The Cr_Sn defect in perovskite SnBaO3 (substitution level 1/8) was studied in HSE06, where its calculated occupied-unoccupied gap equals 2.243 eV, its total magnetization of the cell equals 2 Bohr magnetons and its maximum atom-resolved spin moment equals 2.050 Bohr magnetons.
Within r2SCAN, Zr4CuS8 (F-43m) is found to have a Drude plasma frequency of 2.39 eV, a root mean square (RMS) electron velocity on the Fermi surface of 4.15 ×10⁵ m/s and a figure of merit ρ0λ of 36.4 ×10⁻¹⁶ Ω m².
Within r2SCAN, Te_Si at the Sc3Si5(11-20)/Si(001) interface (2D concentration of 1.12×10¹⁴ atoms per cm²) (remark: a lone dopant may differ; an idealized interface; this method failed its lab check) is found to have a substitutional impurity energy in the bulk of the silicon, referenced to the principal interfacial site of 2.54 eV, a substitutional impurity energy in the seventh atomic plane of silicon, referenced to the principal interface site of 2.39 eV, an energy at the substitutional site in the third Si atomic layer relative to the main interface site of 2.46 eV, an E(Si site, 1st atomic layer of Si) − E(main interface site) of 0.94 eV, an energy of the dopant on an interfacial Si site with respect to the main interface site of 0.45 eV and an impurity energy on the Si sublattice in the first atomic plane of Sc3Si5, referenced to the principal interfacial site of 0.43 eV.
The (V_Ge–P_Ge) defect complex in α-quartz GeO2 was studied in r2SCAN (remark: the host may rearrange around P_Ge–v_Ge(+1); the host may rearrange around P_Ge–v_Ge(0); P_Ge–v_Ge can rearrange into a lower defect), where its (+/0) charge transition level above the VBM equals 2.04 eV.
Within r2SCAN, SnAlZr4C2 (P-6m2) is found to have a formation energy from the elements of -0.8 eV per atom.
The (101) surface of Mg12Ba (I4/mmm) (Mg-terminated, with Mg and 4 Mg beneath and, on the other side, BaMg4-terminated, with Mg beneath) was studied in r2SCAN, where its averaged surface energy E_surf equals 0.71 J m⁻² and its mean surface stress (fxx + fyy)/2 (tension positive) equals 0.3 N/m.
Within HSE06, Gd2Si2O7 (C2/m) (-0.75% biaxial strain parallel to (100)) is found to have a lowest zone-centre optic mode frequency (negative when imaginary) of 76.87 cm-1.
NiLaSb2 (P4/nmm) was studied in r2SCAN, where its average Bader charge of La equals 1.52 e, its average Bader charge of Ni equals -0.32 e and its average Bader charge of Sb equals -0.60 e.
Within r2SCAN with HSE06 band edges, the Li_Zn defect in MgZn2As2O8 (P21/c) (at the allowed chemical potentials that minimize its formation energy) (remark: further charges may be stable) is found to have a midgap formation energy of 0.86 eV.
Within r2SCAN, Cu4BaTe3 (Cmcm) is found to have an average Bader volume of Ba of 28.0 Å3, an average Bader volume of Cu of 14.0 Å3 and an average Bader volume of Te of 35.1 Å3.
Within r2SCAN's bands fitted to HSE06's (with spin-orbit coupling), ordered Cd0.8Zn0.2Se (I-4) (temperature: 900, bands: hse06, carriers: electrons, doping: 19) is found to have a bandgap of the input band structure (HSE06 with SOC) of 1.53 eV.
SnHgBa (P63/mmc) was studied in r2SCAN, where its average Bader charge of Ba equals 1.33 e, its average Bader charge of Hg equals -0.67 e and its average Bader charge of Sn equals -0.66 e.
Ni2La3BaO8 (Amm2) was studied in r2SCAN+U, where its E_hull equals 15 meV atom⁻¹ and its ρ equals 6.95 g/cm^3.
VCd2CsCl8 (P-1) was studied in r2SCAN+U+rVV10, where its formation energy from the elements equals -1.5 eV per atom.
Zr2Hf3C2 (P3m1) was studied in PBEsol, from the Fermi surface, where its average plasma frequency ωp equals 2.68 eV.
Within r2SCAN, InZn2AgS4 (I-42m) (remark: signs depend on the cell's orientation) is found to have a linear electro-optic coefficient r41 of 2.58 pm/V and a linear electro-optic coefficient r63 of 2.32 pm/V.
Within HSE06, CoCr2 (Fd-3m) is found to have a volume per atom of 11 Å3/atom.
Y2Cl3 (C2/m) was studied in r2SCAN+rVV10, where its electron effective mass m* equals 1.60 m₀.
MnY7Cl12 (R-3) was studied in r2SCAN+rVV10, where its distance between the nearest yttrium and manganese atoms equals 2.61 Å and its distance between the nearest yttrium and chlorine atoms equals 2.66 Å.
La2Se3O9 (Pnma) was studied in r2SCAN, where its electron effective mass along [010] equals 1.7 m₀, its electron effective mass me* along the c direction equals 2.5 m₀ and its electron effective mass along the a axis equals 21 m₀.
Within r2SCAN + spin-orbit coupling, Mg6Ge2Si (Immm) (remark: The undoped crystal's own electrons and holes change the coefficient by 10 μV/K or more up to 10¹⁹ per cm³ at 600 K and up to 10²⁰ at 900 K, and the second set's often at heavier doping and lower temperature too. Those values, of which some even have their sign reversed, hang on the gap, and on giving electrons and holes the same relaxation time. r2SCAN usually makes a gap too narrow. HSE06 gives these bands a gap of 0.47 eV) is found to have an intrinsic σ/τ along c at 300 K of 0.0014 ×10¹⁸ per Ω m s, an intrinsic σ/τ along c at 600 K of 0.19 ×10¹⁸ per Ω m s and an intrinsic σ/τ along c at 900 K of 1.3 ×10¹⁸ per Ω m s.
In experiments on ZnSe (F-43m), the formation enthalpy is -160 kJ/mol (298 K, thermochemical tables). Within RPA@r2SCAN, zincblende ZnSe (initially cubic ZB) is found to have a formation energy from the elements of -0.9 eV per atom.
Within r2SCAN+rVV10, MnSrBaSe3 (Pnma) (at T = 600 K) is found to have an ω at 50% κph accumulation (100 nm grains) of 46 cm-1 and an ω at 90% κph accumulation (100 nm grains) of 108 cm-1.
VSn2RbBr8 (P-1) was studied in r2SCAN+U+rVV10 shifted to the HSE06 gap, where its refractive index extrapolated to infinite wavelength equals 2.11, its optical permittivity ε_opt equals 4.46, its index of refraction at 589 nm equals 2.11, its birefringence in the long-wavelength limit equals 0.160, its 589 nm birefringence equals 0.052 and its threshold energy for direct absorption of 1 per micrometer equals 1.93 eV.
Within r2SCAN, Fe3Nb7B8 (P6/mmm) is found to have a magnetic polarization J of 0.13 T and a spin polarization at the Fermi level of -10 %.
ZnKB3O6 (P-1) (at T = 300 K) was studied in r2SCAN, where its median relaxation time τ of the heat carriers in the direction of maximum thermal conductivity equals 6.5 ps.
VLa2N3 (C2/c) was studied in r2SCAN, where its volume per atom equals 15 Å3/atom.
Within r2SCAN, Zr4BaS8 (R-3m) is found to have a polarization contrast in reflectance at 633 nm of 3 points, an imaginary part of the interband dielectric function averaged over 800–2500 nm of 0.5, a volume-normalized absorption cross-section of a small spherical particle in water, averaged over λ = 700–1350 nm of 13.2 μm² per μm³ and a volume-normalized absorption cross-section of a small spherical particle in water, averaged over λ = 400–700 nm of 7.7 μm² per μm³.
CdSr2P2 (Cmc21) was studied in r2SCAN, where its volume per atom equals 27 Å3/atom.
Within HSE06, RuCoYb2O6 (P-1) is found to have a calculated E_gap of 1.6 eV.
The Mg_Al defect in ordered Ga0.875Al0.125As (F-43m) was studied in DD-RSH-CAM, where its acceptor ionization energy (0/-) equals 0.04 eV and its (0/-) charge transition level below the CBM equals 1.60 eV.
MoVNb3 (C2/m) was studied in r2SCAN, where its electronic density of states at the Fermi level N(EF) equals 0.91 per eV per atom.